formula & space group & case & functional & remark & result & experiment \\
\hline
NiRh2F12 & P-1, no. 2 & - & r²SCAN+U+rVV10 & - & C_V at 50 K 58 J/(mol K); C_V at 100 K 144 J/(mol K); C_V at 200 K 249 J/(mol K); C_V at 298 K 300 J/(mol K); C_V at 600 K 351 J/(mol K); C_V at 1000 K 366 J/(mol K) & - \\
Mg3Ni4As4 & Immm & - & r2SCAN & - & energy above the convex hull 62 meV atom⁻¹; E_coh 3.64 eV per atom; density of states at the Fermi energy 0.43 per eV per atom; Sommerfeld parameter γ from the bare DOS at E_F 11.0 mJ/(mol K²); density 6.18 g/cm3 & - \\
AuAl intermetallic & - & - & r2SCAN & - & volume change on formation from the elements 2.63 %; formation energy -78.0 kJ/mol; energy with respect to the most stable combination of other phases -0.76 kJ/mol; modulus of elasticity 90.2 GPa; bulk modulus (K) 113 GPa; shear modulus G 33 GPa & - \\
Nb4SnC2Te & P-6m2 & - & r2SCAN & - & energy above the convex hull 100 meV atom⁻¹; E_coh 6.27 eV per atom; density of states at the Fermi energy 0.50 per eV per atom; Sommerfeld parameter γ from the bare DOS at E_F 9.36 mJ/(mol K²); density 8.22 g/cm3; ΔH_f (incl. SOC) -0.458 eV per atom & - \\
vanadyl hydroxide (VO(OH)2) & C2/c, no. 15 & - & r²SCAN+U+rVV10 & - & C_V at 50 K 6.6 J/(mol K); C_V at 100 K 24.6 J/(mol K); C_V at 200 K 57.6 J/(mol K); C_V at 298 K 79.2 J/(mol K); C_V at 600 K 111.6 J/(mol K); C_V at 1000 K 127.8 J/(mol K) & - \\
Nb2Cd3Ir3 & R-3m & 1 + 1 superlattice & PBEsol+DMFT & - & Sommerfeld coefficient γ 15.824 mJ/(mol K²) & - \\
Ba2Nb2O7 & C2/m & - & r2SCAN & - & S_vib at 50 K 42 J/(mol K); S_vib at 100 K 107 J/(mol K); S_vib at 200 K 216 J/(mol K); S_vib at 298 K 297 J/(mol K); S_vib at 600 K 464 J/(mol K); S_vib at 1000 K 597 J/(mol K) & - \\
Sc2TaAg & P4/mmm, no. 123 & - & r2SCAN & - & energy above the convex hull 114 meV atom⁻¹; E_coh 4.76 eV per atom; density of states at the Fermi energy 0.99 per eV per atom; Sommerfeld parameter γ from the bare DOS at E_F 9.32 mJ/(mol K²); density 7.86 g/cm3; ΔH_f (incl. SOC) -0.041 eV per atom & - \\
Sr2Zn15Ga2 & R-3m, no. 166 & - & r2SCAN & - & energy above the convex hull 67 meV atom⁻¹; E_coh 1.85 eV per atom; density of states at the Fermi energy 0.18 per eV per atom; Sommerfeld parameter γ from the bare DOS at E_F 8.2 mJ/(mol K²); density 6.80 g/cm3 & - \\
YbFe2Ge2 & I4/mmm, no. 139 & - & r2SCAN & - & energy above the convex hull 2 meV atom⁻¹; E_coh 4.20 eV per atom; density of states at the Fermi energy 0.94 per eV per atom; Sommerfeld parameter γ from the bare DOS at E_F 11.15 mJ/(mol K²); density 8.62 g/cm3; ΔH_f (incl. SOC) -0.392 eV per atom & Sommerfeld coefficient = 200 mJ/(mol K²) (from the heat capacity) \\
Ag4Sn2Te5 & R-3m, no. 166 & - & r²SCAN+rVV10 & - & energy above the convex hull 87 meV atom⁻¹; E_coh 3.01 eV per atom; density of states at the Fermi energy 0.47 per eV per atom; Sommerfeld parameter γ from the bare DOS at E_F 12.2 mJ/(mol K²); density 6.78 g/cm3; ΔH_f (incl. SOC) -0.081 eV per atom & - \\
SrAu2Sn2 & I4/mmm, no. 139 & - & r2SCAN & - & energy above the convex hull 48 meV atom⁻¹; E_coh 3.57 eV per atom; density of states at the Fermi energy 0.39 per eV per atom; Sommerfeld parameter γ from the bare DOS at E_F 4.65 mJ/(mol K²); density 9.41 g/cm3; ΔH_f (incl. SOC) -0.546 eV per atom & - \\
amorphous Fe0.67Ta0.06B0.27 & - & - & r2SCAN & a learned potential made the glass & vibrational entropy (300 K) 2.87 k_B per atom; zero-point vibrational energy (ZPVE) 52.8 meV atom⁻¹ & - \\
Ba3ScIr2O9 & P-3m1, no. 164 & - & r2SCAN & - & energy above the convex hull 19 meV atom⁻¹; E_coh 5.69 eV per atom; density of states at the Fermi energy 0.22 per eV per atom; Sommerfeld parameter γ from the bare DOS at E_F 7.8 mJ/(mol K²); density 8.18 g/cm3; ΔH_f (incl. SOC) -2.378 eV per atom & - \\
La4Al3O10 & I4/mmm, no. 139 & - & r2SCAN & - & energy above the convex hull 45 meV atom⁻¹; E_coh 6.75 eV per atom; density of states at the Fermi energy 0.14 per eV per atom; Sommerfeld parameter γ from the bare DOS at E_F 5.8 mJ/(mol K²); density 6.68 g/cm3 & - \\
Mg5Au6In & Immm, no. 71 & - & r2SCAN & - & energy above the convex hull 6 meV atom⁻¹; E_coh 3.17 eV per atom; density of states at the Fermi energy 0.25 per eV per atom; Sommerfeld parameter γ from the bare DOS at E_F 7.1 mJ/(mol K²); density 10.98 g/cm3; ΔH_f (incl. SOC) -0.556 eV per atom & - \\